{"formula": "Ti3MnS6", "sg": "R-3, no. 148", "xc": "r²SCAN", "site moments (Mn) [μB]": 4.07, "site moments (S) [μB]": 0.03}
{"formula": "TaPd5Al2", "sg": "I4/mmm", "xc": "r²SCAN", "plasma frequency [eV]": 3.49, "rms Fermi velocity [×10⁵ m/s]": 4.07, "resistivity times mean free path [×10⁻¹⁶ Ω m²]": 18.6, "lowest plasma frequency [eV]": 2.31, "highest plasma frequency [eV]": 3.95, "resistivity times mean free path along best axis [×10⁻¹⁶ Ω m²]": 13.8}
{"formula": "lithium nickel phosphate", "sg": "Pnma, no. 62", "measured": "Curie-Weiss temperature -79 K (orthorhombic)", "xc": "r2SCAN+U", "Curie Weiss temperature [K]": -39}
{"formula": "C7H6ClNO3S", "sg": "P21/c", "xc": "r2SCAN+rVV10", "quadrupole coupling size (S) [MHz]": 30.3, "highest NQR line (S) [MHz]": 15.3, "field gradient Vzz (Cl) [×10²¹ V/m²]": 37.0, "field gradient's asymmetry (Cl)": 0.08, "quadrupole coupling size (Cl) [MHz]": 73.1, "highest NQR line (Cl) [MHz]": 36.6}
{"formula": "Ni2SrP4", "sg": "Fddd, no. 70", "xc": "r²SCAN", "plasma frequency [eV]": 2.88, "rms Fermi velocity [×10⁵ m/s]": 3.99, "resistivity times mean free path [×10⁻¹⁶ Ω m²]": 24.8, "lowest plasma frequency [eV]": 2.49, "highest plasma frequency [eV]": 3.31, "resistivity times mean free path along best axis [×10⁻¹⁶ Ω m²]": 18.2}
{"formula": "V2GaO5", "sg": "C2/c, no. 15", "xc": "r2SCAN+U", "net magnetic moment [μB per atom]": 0.00}
{"formula": "Mn2Rb3F7", "sg": "I4/mmm, no. 139", "xc": "r2SCAN+U", "field gradient Vzz (Mn) [×10²¹ V/m²]": -0.83, "field gradient's asymmetry (Mn)": 0.00, "quadrupole coupling size (Mn) [MHz]": 6.62, "highest NQR line (Mn) [MHz]": 1.98}
{"formula": "CoEr6Te2", "sg": "Amm2, no. 38", "xc": "r2SCAN+rVV10", "formation energy [eV per atom]": -0.75}
{"formula": "barite-type barium selenate", "measured": "formation enthalpy -1168 kJ/mol, or -2.018 eV/atom (powder, 298 K, precipitation calorimetry)", "xc": "r²SCAN", "formation energy [eV per atom]": -1.88}
{"formula": "In2Pd3Au", "sg": "Amm2, no. 38", "xc": "HSE", "calculated band gap [eV]": 0.00}
{"formula": "amorphous C55Si45 at 2.660 g/cm³", "xc": "r2SCAN+rVV10", "remark": "a learned potential made the glass; the glass is under strong stress; this method failed its lab check; its conductivities tend to be low", "Allen-Feldman thermal conductivity at 300 K [W/(m K)]": 1.39, "thermal diffusivity at 300 K [mm²/s]": 0.675}
{"formula": "MgCaC3", "sg": "Pmn2_1, no. 31", "xc": "GGA-PBEsol", "mean electron effective mass [electron masses]": 0.58}
{"formula": "YOF(0001)/Au2O3(100)", "xc": "r2SCAN+rVV10", "work of separation [J/m²]": 0.38, "shortest distance across [Å]": 2.63, "interface dipole [eV]": -0.02}
{"formula": "Zn2CdHgMg2As4", "sg": "I4_1cd, no. 110", "case": "(103) surface", "xc": "r²SCAN", "surface energy [J/m²]": 0.58}
{"formula": "glassy Ga0.4O0.6", "case": "hydrogen interstitial defect (H_i), ⟨…⟩ over sites", "xc": "HSE", "remark": "this method failed its lab check; a learned potential made the glass; often metastable", "transition level above valence band (+1/-1) [eV]": 3.88, "transition level below conduction band (+1/-1) [eV]": -0.13}
{"formula": "LaCsSiO4", "sg": "P2_1/m, no. 11", "xc": "r²SCAN", "nearest neighbours (Si–O) [Å]": 1.62, "nearest neighbours (La–O) [Å]": 2.43, "nearest neighbours (Cs–O) [Å]": 3.10}
{"formula": "GeTaTe4", "sg": "Cmc21", "xc": "HSE", "calculated band gap with spin-orbit coupling [eV]": 0.00}
{"formula": "MgGa2SiAs4", "sg": "I-42m", "case": "at 300 K", "xc": "r²SCAN", "lattice thermal conductivity (a) [W/(m K)]": 21, "lattice thermal conductivity (b) [W/(m K)]": 21, "lattice thermal conductivity (c) [W/(m K)]": 21}
{"formula": "Pt2SrSb2", "sg": "P4/nmm, no. 129", "case": "(100) surface, Pt2SrSb2-terminated, with Pt2SrSb2 beneath", "xc": "r²SCAN", "tensile surface stress averaged over directions [N/m]": 1.9}
{"formula": "TaYF8", "sg": "C2/c, no. 15", "xc": "r2SCAN+rVV10", "volume [Å³ per atom]": 14.9}
{"formula": "GaIn2Ca8", "sg": "C2/m, no. 12", "xc": "r²SCAN", "states at the Fermi level [per eV per atom]": 0.27}
{"formula": "NpLuO4", "sg": "P4/mmm, no. 123", "xc": "r2SCAN shifted to the HSE06 gap", "refractive index at long wavelengths": 2.43, "electronic permittivity": 5.91, "refractive index at 589 nm": 2.64, "birefringence at long wavelengths": 0.321, "birefringence at 589 nm": 0.519, "onset of direct absorption at 1 per μm [eV]": 2.85}
{"formula": "BaSr3O4", "sg": "Pm-3m", "case": "-2% biaxial strain in the (001) plane", "xc": "rigid-ion Morse (force field)", "lowest optical phonon at the zone centre (negative if imaginary) [cm⁻¹]": 71.98}
{"formula": "Mn6SbO12", "sg": "R-3, no. 148", "xc": "r2SCAN+U", "mean on site force constant (Mn) [N/m]": 272, "mean on site force constant (Sb) [N/m]": 512, "mean on site force constant (O) [N/m]": 193}
{"formula": "Al7Cu2NiPt2", "sg": "Cm, no. 8", "xc": "rMS-RPBEl", "remark": "doubtful: it includes the strain energy of another functional's geometry", "formation energy [eV per atom]": -0.47}
{"formula": "barium diazenide", "sg": "C2/c, no. 15", "xc": "r²SCAN", "density [g/cm³]": 4.93, "cohesive energy [eV/atom]": 4.55, "states at Fermi level [per eV per atom]": 0.213}
{"formula": "alpha-quartz silicon(IV) oxide", "case": "zirconium–arsenic defect pair (Zr_Si–As_Si)", "xc": "HSE", "remark": "the host may rearrange around As_Si–Zr_Si(-1)", "metastable transition level above valence band (0/-1) [eV]": 3.70, "metastable transition level below conduction band (0/-1) [eV]": 4.08}
{"formula": "indium antimonate", "sg": "P2_1/c, no. 14", "case": "indium vacancy (V_In)", "xc": "r2SCAN with HSE06 band edges", "transition level above valence band (+2/+1) [eV]": 0.64, "transition level below conduction band (+2/+1) [eV]": 2.10, "transition level above valence band (+1/0) [eV]": 1.27, "transition level below conduction band (+1/0) [eV]": 1.47, "transition level above valence band (0/-1) [eV]": 1.43, "transition level below conduction band (0/-1) [eV]": 1.30}
{"formula": "PbLaRbF6", "sg": "P3, no. 143", "xc": "GGA-PBEsol", "lowest optical phonon at the zone centre (negative if imaginary) [cm⁻¹]": 24.65, "mean electronic relative permittivity": 2.962, "long-wavelength refractive index (mean over directions)": 1.721, "birefringence (extraordinary less ordinary index)": 0.031}
{"formula": "ZrAc2Cs2Se6", "sg": "C2/m, no. 12", "case": "chromium-for-zirconium substitution (Cr_Zr)", "xc": "r2SCAN+rVV10 with HSE06 band edges", "zero phonon line (electron capture at charge +1) [eV]": 1.96, "relaxation energy (electron capture at charge +1) [eV]": 1.27, "mean phonon energy (electron capture at charge +1) [meV]": 23, "classical barrier to nonradiative capture (electron capture at charge +1) [eV]": 0.09, "emission peak if radiative (electron capture at charge +1) [eV]": 0.69, "emission width at 300 K (electron capture at charge +1) [eV]": 0.62}
{"formula": "CdPb2S3", "sg": "Imm2, no. 44", "xc": "r2SCAN+rVV10", "formation energy [eV per atom]": -0.67}
{"formula": "wurtzite BeO", "sg": "P63mc", "case": "F on O's site next to Li on Be's site", "xc": "HSE", "remark": "some electrons of F_O(-3) may be the host's own", "binding energy (positive if they attract) (Fermi level at the conduction band's bottom) [eV]": -1.58}